BaP<sub>4</sub>Te<sub>2</sub> in Pnma / r2SCAN+rVV10 / volume: 27.3 Å³ per atom [measured: volume = 27.01 Å³/atom (diffraction)]
TiAg<sub>2</sub>Al<sub>3</sub> in Pm / r2SCAN+SOC / volume: 16.3 Å³ per atom
C<sub>4</sub>H<sub>10</sub>S in P1 / rVV10 (remark: doubtful) / volume: 9.0 Å³ per atom
Rh<sub>2</sub>Sn<sub>6</sub>Ge in P-3m1 / r2SCAN meta-GGA / volume: 25.4 Å³ per atom
ScInSb<sub>2</sub> in P3m1 / r2SCAN+rVV10 / volume: 29.6 Å³ per atom
AuIn3P2Se2 in P-4m2 / OFR2 / volume: 26.3 Å³ per atom
FeWN2 in P63/mmc / r2SCAN meta-GGA / volume: 9.8 Å³ per atom
Cd<sub>6</sub>SnSiNF in F-43m / vdW-DF3-opt1 / volume: 19.8 Å³ per atom
HgCdSTe in R3m / HSE06 hybrid DFT / volume: 30.4 Å³ per atom
Ni<sub>15</sub>CuAl<sub>4</sub> in P4/mmm / r2SCAN meta-GGA / volume: 10.9 Å³ per atom
FrAg<sub>4</sub>Br<sub>5</sub> in Immm / HSE06 hybrid DFT / volume: 31.0 Å³ per atom
NdOBr in P4/nmm / r2SCAN+rVV10 / volume: 20.4 Å³ per atom [measured: volume = 20.49 Å³/atom (diffraction)]